Computed values

[r2SCAN+rVV10] Na2PdPtIn in P3m1, no. 156: magnetic moment = 0.00 μB per atom
[r2SCAN+U] Na2CuMnF8 in C2/m, no. 12: magnetic moment = 0.00 μB per atom
[HSE06 hybrid DFT] Cu2AlBSe4 in I-4: magnetic moment = 0.00 μB per atom
[r2SCAN meta-GGA] AgScS2 in P3m1, no. 156: magnetic moment = 0.00 μB per atom
[r2SCAN meta-GGA] MnRuIrSi in F-43m, no. 216: magnetic moment = 0.00 μB per atom
[r2SCAN meta-GGA] tetragonal Zr2Cu: magnetic moment = 0.00 μB per atom
[r2SCAN+rVV10] MnPd2Te3 in P2_1/m, no. 11: magnetic moment = 0.00 μB per atom
[HSE06 hybrid DFT] ferroelectric LiNbO3 in R3c, no. 161: magnetic moment = 0.00 μB per atom
[r2SCAN meta-GGA] Na2BiCu4O8 in Ibam: magnetic moment = 0.00 μB per atom
[DFT (PBEsol)] L10 CoPt in P4/mmm, +1.2% uniaxial strain along [110]: magnetic moment = 1.12 μB per atom [observed: unstrained CoPt (P4/mmm): net moment = 1.2 μB/atom]
[r2SCAN+U] Fr2NaVF6 in C2/m, no. 12: magnetic moment = 0.20 μB per atom
[r2SCAN+U] AgCuPdF6 in P4_2nm, no. 102: magnetic moment = 0.00 μB per atom
[r2SCAN meta-GGA] YTiNi in P4/nmm, no. 129: magnetic moment = 0.00 μB per atom
[r2SCAN+U] NaNiPO4 in Cc, no. 9: magnetic moment = 0.00 μB per atom
[r2SCAN meta-GGA] Sc5Au2In4 in Pbam, no. 55: magnetic moment = 0.00 μB per atom
[r2SCAN meta-GGA] zincochromite (ZnCr2O4): magnetic moment = 0.00 μB per atom